First-principles data

Compound  Space group  System  Functional  Result  measured
SnTe  R-3m  sheet, 2 layers  rev-vdW-DF2  cleavage energy 0.28 J/m2  -
Al8 Fe4 Mn1  I4̄2m, No. 121  -  r2SCAN  density 4.73 g/cm³; energy above competing phases 37 meV/atom; cohesive energy 4.12 eV/atom; states at Fermi level 0.46 per eV per atom  -
AlHTe  Pmn21  -  HSE06  calculated band gap 3.78 eV  -
KAg2SbSe4  I222  -  PBE  calculated least direct gap 0.25 eV  -
Au2 La1  I4/mmm, No. 139  -  PBEsol  phonon-limited resistivity at 300 K 18.7 μΩ cm  -
Pd2 Sr1 Tl2  I4/mmm, No. 139  -  r2SCAN  energy of formation -0.41 eV/atom  -
Bi1 Sb1 Se1 Te2  R3m, No. 160  two-dimensional structure, 2 monolayers  PET-OMAD-S+D3(BJ) (machine-learned potential)  cleavage energy 0.71 J/m2  -
ordered Ga₀.₂Sc₀.₈N  I4/m, No. 87  -  PBE  calculated smallest direct gap 1.387 eV  -
Ca1 La1 N4 Ta2  P2/m, No. 10  -  PBE  energy of formation -1.19 eV/atom  -
C2 Ge1 Mo1  R3m, No. 160  -  PBEsol  density of states within about 0.2 eV of the Fermi level 0.370 states/eV per atom; mean Fermi velocity 3.310 10⁵ m/s; shear modulus (Hill average) 82.59 GPa; Young's modulus (Hill average) 217.6 GPa; elastic constant C11 339.2 GPa; elastic constant C12 138.3 GPa  -
LiNi2Sn  Fm-3m  -  LDA  volume 12.5 Å³/atom  volume 13.25 Å³/atom (diffraction)
Ni4PtGaP  P4/mmm  -  r2SCAN  density 10.43 g/cm³; cohesive energy 4.86 eV/atom; states at Fermi level 0.158 per eV per atom  -
Ag1 Cl2 Cs1  I4̄m2, No. 119  temperature: 300  self-consistent phonons (a learned potential corrected by r2SCAN+rVV10, on DFT's structure as the potential relaxed it when warm)  lowest static frequency in the superlattice at 300 K by SCPH in a potential corrected to r2SCAN 16 cm⁻¹; static frequency of the softest mode that doubles the cell at 300 K by SCPH in a potential corrected to r2SCAN 24 cm⁻¹; static frequency of the lowest optical mode at Γ at 300 K by SCPH in a potential corrected to r2SCAN 42 cm⁻¹; static frequency of the lowest optical mode at Γ, if it's polar, at 300 K by SCPH in a potential corrected to r2SCAN 42 cm⁻¹; anharmonicity σ at 300 K by SCPH as relaxed by a learned potential corrected to r2SCAN+rVV10 0.41; vibrational free energy at 300 K by SCPH in a potential corrected to r2SCAN -68.8 meV per atom  -
Al1 Cu2 Ni1  F4̄3m, No. 216  -  PET-OMat-S (machine-learned potential)  energy of formation -0.27 eV/atom  -
Ir1 Sc1 Zn2  Fm3̄m, No. 225  -  PBE  net moment 0.00 μB/atom  -
Cs1 Cu1 La1 Te3  C2/m, No. 12  -  r2SCAN+rVV10  net moment 0.00 μB/atom  -
O6 Tc2 Zn1  P4₂/mnm, No. 136  -  r2SCAN  density 6.10 g/cm³; cohesive energy 5.02 eV/atom  -
La1 O2 Se1 Y1  I4mm, No. 107  -  r2SCAN  density 5.87 g/cm³; cohesive energy 6.61 eV/atom  -
B6 Ce1 Ta2  Immm, No. 71  -  PBE  density 9.41 g/cm³; energy above competing phases 122 meV/atom; cohesive energy 7.05 eV/atom; states at Fermi level 0.64 per eV per atom  -
Cu1 K1 Te2 Zn1  I4̄m2, No. 119  -  r2SCAN+rVV10  volume 26.5 Å³/atom  -
Ni1 Si1 Ti1  F4̄3m, No. 216  ε_[001] = +2.4%, uniaxial  PBEsol  lowest optical phonon at the zone centre (negative if imaginary) 295.3 cm⁻¹; mean lattice thermal conductivity at 300 K 33.87 W/(m K); lattice thermal conductivity across the c axis at 300 K 34.70 W/(m K); lattice thermal conductivity along the c axis at 300 K 32.21 W/(m K); mean lattice thermal conductivity at 300 K with a single isotope of each element 38.60 W/(m K)  -
tetragonal magnesium hydride  -  -  GW (G₀W₀@PBE)  calculated band gap 5.66 eV  -
ordered Zr₀.₂₅Ti₀.₇₅NiSn  P4̄3m, No. 215  -  PBE  shear modulus (Hill average) 69.64 GPa; Young's modulus (Hill average) 176.1 GPa; highest zone-centre vibration of the computed cell 251.7 cm⁻¹; Poisson's ratio (Hill average) 0.265; longitudinal speed of sound in a polycrystal 5.470 km/s; transverse speed of sound in a polycrystal 3.095 km/s  Zr0.25Ti0.75NiSn (alloy, half-Heusler, F-43m): shear modulus 70.2 GPa (isotropic polycrystal, printed as c44, RUS), Young's modulus 178.2 GPa (polycrystal, hot-pressed, RUS), Poisson's ratio 0.268 (polycrystal, RUS)
AgTaS3  Cmcm  neutral Ag vacancy, Ag-rich  r2SCAN  defect formation energy 0.61 eV  -